Calculations on SrCeN₂ [R-3m] with DD-PBE0 yield a calculated largest eigenvalue gap in the neighborhood of the Fermi level of 1.947 eV and a calculated HOMO-LUMO gap of 1.947 eV.
With M08-SO, we obtain for MgZn₂O₃ [I4/mmm] a calculated largest eigenvalue gap in the neighborhood of the Fermi level of 6.757 eV and a calculated HOMO-LUMO gap of 6.757 eV. In experiments on MgZn2O3 (alloy, P63mc), the band gap is 3.99 eV (film, optical transmission).
With HSE06+D3(BJ), we obtain for a neutral S vacancy defect (site 2 of 3) in Hf₂S₃Se [P2₁/m] (24-atom simulation cell) (remark: doubtful: a hybrid seldom loses a moment, so this one has probably kept a false state from its start) a calculated largest eigenvalue gap in the neighborhood of the Fermi level of 1.171 eV, a calculated HOMO-LUMO gap of 0.000 eV, a total spin magnetic moment of the cell of 0.000 μB and a largest single-site spin moment (m_max) of 0.048 μB.
With PBEsol, we obtain for Pb substituting for Au in Cs5AuO2Se [P4/mmm] (1 in 4) a calculated largest eigenvalue gap in the neighborhood of the Fermi level of 0.487 eV and a calculated HOMO-LUMO gap of 0.487 eV.